Calculated properties

formula; symmetry; system; experiment; functional; remark; result
KTi₂F₇; Cmmm, no. 65; neutral native Ti interstitial, periodic cell with 30 atoms; -; DFT (r2SCAN); doubtful: the cell may not be fully relaxed; "D(E) averaged from about 0.4 eV below to about 0.4 eV above E_F 0.238 states/eV per atom; spin polarization near E_F 89.65 %; maximum local spin moment 1.422 μ_B"
Mg₅InGa; P4/mmm, no. 123; -; -; DFT (r2SCAN); -; "imaginary part of the interband dielectric function at 3 eV 9.9; imaginary part of the interband dielectric function at 5 eV 1.5"
AgZn₆Ga₈; R3̄, no. 148; -; -; DFT (r2SCAN); -; "unscreened Drude plasma energy 6.38 eV; minimum unscreened ħω_p over polarizations 6.32 eV; energy of the lowest plasmon mode 13.30 eV; −ε_1/ε_2 at 633 nm 0.98; solar absorptivity of the opaque material 18 %; fraction of daylight transmitted by a 10-nm-thick film 9 %"
CuNpBr₆; C2, no. 5; -; -; r²SCAN+rVV10; -; "distance to the convex hull 31 meV per atom; cohesive energy (E_coh) 3.37 eV atom⁻¹; density ρ 5.08 g/cm³; energy of formation including the spin-orbit interaction -1.123 eV atom⁻¹"
Nb₃VTe₈; R3̄m, no. 166; -; -; hybrid DFT (HSE06); -; theoretical E_gap 0.00 eV
BaPd2Al; P63/mmc; -; -; DFT (r2SCAN); -; "ω_p 4.32 eV; rms electron group velocity at E_F 6.08 ×10⁵ m/s; product of resistivity and mean free path 17.1 ×10⁻¹⁶ Ω m²; smallest principal plasma frequency 1.95 eV; plasma frequency along the direction where it is highest 5.11 eV; ρ × λ (best axis) 12.7 ×10⁻¹⁶ Ω m²"
Ba₂Pb(AsO₄)₂; R3̄m, no. 166; -; -; hybrid DFT (HSE06); -; "theoretical minimum direct band gap 5.56 eV; theoretical band gap with SOC 4.89 eV; theoretical smallest direct gap including spin–orbit coupling (SOC) 5.11 eV"
NaLiTiCrSe₄; P2/m, no. 10; superlattice with a 1 + 1 repeat; -; LAK; -; total magnetic moment per atom 0.50 μB per atom
Au₄Ti₁₁N₈; R3̄m, no. 166; (0001) face; -; DFT (r2SCAN); -; r2SCAN E_ads(H₂O, molecular) -0.27 eV
MnTaV2O8; Cmmm; -; -; r²SCAN+U; -; "average manganese spin moment with its induced spin polarisation included 4 μ_B; average vanadium spin moment with its induced spin polarisation included 1 μ_B"
In₂SiF₆; Fmmm, no. 69; electron transport; -; r²SCAN + spin-orbit coupling; -; "thermopower S with 1e+18 carriers/cm³ at 300 K -521 μV/K; thermopower S with 1e+19 carriers/cm³ at 300 K -325 μV/K; thermopower S with 1e+20 carriers/cm³ at 300 K -147 μV/K; thermopower S with 1e+21 carriers/cm³ at 300 K -39 μV/K"
LiGaW₂O₈; P2/c, no. 13; -; -; DFT (r2SCAN); -; "single-axis rms displacement u_rms (Li, 0 K) 0.095 Å; single-axis rms displacement u_rms (Ga, 0 K) 0.037 Å; single-axis rms displacement u_rms (W, 0 K) 0.027 Å; single-axis rms displacement u_rms (O, 0 K) 0.054 Å"
CaPd4Si3; P4/mmm; -; -; DFT (r2SCAN); -; bulk modulus B 134 GPa
bismuth cobaltate; Pnma, no. 62; (001) face, 10.6-Å-thick slab; bulk BiCoO3 (tetragonal perovskite, P4mm): band gap 1.7 eV (powder, soft X-ray emission and absorption); r²SCAN+rVV10; doubtful: the cell isn't fully relaxed; theoretical E_gap 0.32 eV
Ti2Pt2InAl; P-6m2; -; -; DFT (r2SCAN); -; "Ti-site V_zz -4.06 ×10²¹ V/m²; EFG asymmetry (Ti) 0.03; Ti NQCC (absolute value) 24.3 MHz; highest ν_NQR(Ti) 5.20 MHz; In-site V_zz 15.2 ×10²¹ V/m²; EFG asymmetry (In) 0.01"
C5H16N2O10P2; P-1; at 2 GPa; -; HSE06+D3(BJ); -; theoretical minimum vertical band gap 5.698 eV